{"formula": "cubic zinc sulfide", "xc": "DFT (PBEsol)", "static dielectric constant": 9.0, "expt.": "static permittivity = 8.3 (sphalerite, at 10^12 Hz)"}
{"formula": "barium trisulfide (BaS3)", "sg": "P-421m", "xc": "PET-OMAD-S (machine-learned potential)", "volume [Å³/atom]": 23.8, "expt.": "BaS3 (P21212): volume = 24.16 Å³/atom (diffraction)"}
{"formula": "MgMnAl2O6", "sg": "R3", "xc": "DFT (r2SCAN)", "calculated E_g [eV]": 2.88}
{"formula": "MgTi2O4", "sg": "Fd-3m", "xc": "DFT (PBEsol)", "second-order elastic constant C44 [GPa]": 69.25, "maximum atom-resolved spin moment [μ_B]": 0.090, "ν_H": 0.359, "longitudinal acoustic velocity (polycrystalline average) [km s⁻¹]": 7.983, "transverse elastic wave velocity in the polycrystal [km s⁻¹]": 3.741, "θ_D from the mean sound velocity [K]": 569.2}